First-principles data

When Zr4C2PSe (space group P-6m2) is calculated with HSE06, the bulk modulus is 175 GPa. We ran r²SCAN on Rh₇Ir₃ (space group C2/m) and found that its bulk modulus is 312 GPa. We ran r²SCAN on VBe₂C₂ (space group P3̄m1) and found that its bulk modulus is 239 GPa. When LuNbGe₄ (space group Amm2) is calculated with PET-OMAD-S (machine-learned potential), the bulk modulus is 103 GPa. We ran MACE-MPA-0 (machine-learned potential) on BaBi₂O₄ (space group Fd3̄m) and found that its bulk modulus is 88 GPa. When Mg₂HgZn₅S₈ (space group P3m1) is calculated with PBEsol, the bulk modulus is 69 GPa. We ran r²SCAN on Cu3Au-type MnZn₃ and found that its bulk modulus is 96 GPa. When Sc₂RhSi₂ (space group C2/m) is calculated with r²SCAN, the bulk modulus is 130 GPa. We ran r2SCAN+rVV10 on xenon difluoride (space group I4/mmm) and found that its bulk modulus is 17 GPa. In experiments on it, the bulk modulus is 9.8 GPa (solid, 298 K). We ran PBEsol on In₄P₃Sb (space group R3m) and found that its bulk modulus is 58 GPa. We ran r²SCAN on Ga₂AlO₄ (space group R3m) and found that its bulk modulus is 143 GPa. When caesium telluride (space group Pnma) is calculated with r2SCAN+rVV10, the bulk modulus is 9 GPa. We ran r²SCAN on Tl₃BiTe (space group P2₁/m) and found that its bulk modulus is 19 GPa. When LaRhAgGa₂ (space group P4/nmm) is calculated with r²SCAN, the bulk modulus is 96 GPa. When ZrOsIrAl (space group F-43m) is calculated with PBEsol, the bulk modulus is 236 GPa. When SrLaTa₂O₃N₃ (space group P1) is calculated with r²SCAN, the bulk modulus is 168 GPa. When La₈CoPt₂ (space group C2/m) is calculated with r²SCAN, the bulk modulus is 29 GPa. We ran r²SCAN on Sc₂FeGe₄Sn₂ (space group I4/mmm) and found that its bulk modulus is 81 GPa. We ran PBEsol on Sc₃Al₃N₂O₆ (space group C2/m) and found that its bulk modulus is 188 GPa. When potassium tetratitanate (space group C2/c) is calculated with r2SCAN+U, the bulk modulus is 75 GPa. When hafnium indium carbide MAX phase (space group P6₃/mmc) is calculated with r²SCAN, the bulk modulus is 139 GPa. When diiron arsenide (space group P4/nmm) is calculated with PBEsol, Reuss's bound, as under hydrostatic pressure, the bulk modulus is 167 GPa. Measurements on it find a bulk modulus of 168.6 GPa (high-pressure synchrotron X-ray diffraction). When Lu₃ZrC₃ (space group I4₁32) is calculated with r²SCAN, the bulk modulus is 115 GPa. When lanthanum fluoride molybdate (space group C2/m) is calculated with r²SCAN, the bulk modulus is 63 GPa.